Within vdW-DF-cx, beta-GaS is found to have a net magnetic moment μ of 0.00 μB/atom. A nanosheet of ZrReS₄ was studied in r2SCAN+SOC, where its E_vac − E_F equals 5.80 eV. Within r²SCAN, tetragonal YPdPt₄Al₂ in I4/mmm is found to have a D_calc of 13.49 g cm⁻³, a decomposition energy (negative if stable) of -32 meV atom⁻¹ and a density of states at the Fermi energy of 0.20 per eV per atom. Within r²SCAN, WMnNi2 in I4/mmm (remark: metallic, and in good metals electrons carry most of the heat) is found to have a bulk-to-shear modulus ratio of 2.09, a longitudinal speed of sound of 5.43 km/s, a v_t of 2.93 km/s, a mean sound velocity v_m of 3.27 km/s, a Debye temperature T_D of 424 K and a κ_ph,min of 1.2 W/m-K. tetragonal CuIn₄AlSe₈ in P-42m was studied in PET-OMat-S (machine-learned potential), where its Voigt–Reuss–Hill shear modulus equals 15.91 GPa, its Young's modulus (Voigt–Reuss–Hill average) equals 40.17 GPa, its stiffness matrix element C11 equals 42.06 GPa, its stiffness matrix element C12 equals 21.62 GPa, its stiffness matrix element C13 equals 22.07 GPa and its stiffness matrix element C33 equals 38.46 GPa. Within r2SCAN+rVV10, triclinic C₉H₁₃N₅S₂ in P-1 is found to have an avg. Bader charge (C) of 0.49 e, an avg. Bader charge (H) of 0.18 e, an avg. Bader charge (N) of -1.32 e and an avg. Bader charge (S) of -0.11 e. an Au(100) contact to ML GaTe was studied in r2SCAN+rVV10, where its work of separation without relaxation equals 0.666 J/m², its interlayer spacing at the contact equals 2.69 Å, its WF of the contact equals 5.16 eV and its vacuum level shift on adding the 2D layer equals -0.950 eV. monoclinic Ca₈Ir₂Ga in C2/m was studied in r²SCAN, where its volume-normalised absorption cross-section of a small spherical particle in water over 400–700 nm equals 29 μm²/μm³ and its volume-normalised absorption cross-section of a small spherical particle in water over 700–1350 nm equals 7.4 μm²/μm³. tetragonal BiIn₂Te₄ in I4/m was studied in r2SCAN+rVV10, where its energy above the hull (EAH) equals 78 meV atom⁻¹, its cohesive energy equals 2.85 eV/atom, its D_calc equals 6.30 g cm⁻³ and its formation energy with SOC equals -0.280 eV/atom. Be3ZnSe4 in P-43m (at 8 GPa) was studied in PET-OMAD-S (machine-learned potential), where its orientation-averaged phonon thermal conductivity at 300 K equals 34.99 W/m-K and its average lattice thermal conductivity of the isotopically pure crystal at 300 K equals 40.00 W/m-K. Within r²SCAN, monoclinic Sr₂Ga₂SiO₇ in P2₁ is found to have a closest Si–O contact distance of 1.60 Å, a closest Ga–O contact distance of 1.78 Å and a closest Sr–O contact distance of 2.48 Å. Within r²SCAN, tetragonal LaCu₂ZnAl in I-4m2 is found to have a V_zz(Al) of -1.39 ×10²¹ V/m², a (V_xx − V_yy)/V_zz at the Al site of 0.00, an abs(C_Q) for Al of 4.93 MHz and a highest zero-field quadrupole resonance frequency of the Al nuclei of 1.48 MHz. Within r2SCAN+rVV10 with HSE06 band edges, Co on Pb's site in rock-salt PbTe in Fm-3m (in the growth that favours it most) is found to have an energy of formation for net charge +3 with the electron chemical potential at the VBM of 2.07 eV, an energy of formation for net charge +2 with the electron chemical potential at the VBM of 1.61 eV, an energy of formation for net charge +1 with the electron chemical potential at the VBM of 1.53 eV, an energy of formation for net charge 0 with the electron chemical potential at the VBM of 1.10 eV, an energy of formation for net charge -1 with the electron chemical potential at the VBM of 1.93 eV and an energy of formation for net charge -2 with the electron chemical potential at the VBM of 3.22 eV. Within GGA-PBEsol, tetragonal HfSnO₄ in I4₁/amd is found to have a calculated energy gap of 2.43 eV. Within r2SCAN+rVV10, monoclinic Cs₂KSbCl₆ in P2₁/c is found to have an E_form of -1.88 eV/atom. Within r²SCAN, SrPdAl9 in P63/mmc is found to have an abs(C_Q) for Pd of 18.1 MHz and a highest zero-field quadrupole resonance frequency of the Pd nuclei of 5.42 MHz. Within r²SCAN, Ba2Pt3CuSn4 in P-4m2 is found to have an imaginary dielectric function ε_2 (interband only) at 3 eV of 6.6 and an imaginary dielectric function ε_2 (interband only) at 5 eV of 8.1. Within HSE, triclinic Ge₂MoF₈ in P-1 is found to have a calculated band gap energy E_g of the free-standing monolayer of 2.42 eV. monoclinic GeSi₅ in P2/c was studied in HISS, where its calculated E_g^dir equals 1.358 eV. stishovite (SiO₂) was studied in r²SCAN, where its calculated E_g (direct) equals 6.51 eV. Experimentally, it has an optical gap of 8.75 eV (single crystal, 290 K, optical absorption threshold). ScIr deposited on AlN(10-10) was studied in r2SCAN with HSE06 band edges (remark: this method failed its lab check), where its barrier height Φ_Bn equals 2.13 eV and its barrier height Φ_Bp equals 3.47 eV. trigonal ScMg₃Ir₈ in P3m1 was studied in r²SCAN, where its ħω_p (intraband, unscreened) equals 4.01 eV, its minimum principal-axis bare plasma energy ħω_p,min equals 3.41 eV, its energy of the lowest plasmon mode equals 16.35 eV, its plasmonic FOM (−Re ε/Im ε) at 633 nm equals 0.07, its solar absorptivity of the opaque material equals 36 % and its daylight transmission at 10 nm thickness equals 14 %. Within LDA, a neutral Sn-on-Ag antisite (site 1 of 2) in Ag2CuSnS4 in I-4 (32-atom cell) is found to have a D(E) averaged from about 0.4 eV below to about 0.4 eV above E_F of 0.359 states/eV per atom. Within r²SCAN, the (100) surface of CaHfS3 in Pnma (ending in 2 S over Ca) is found to have a surface formation energy of 0.73 J/m².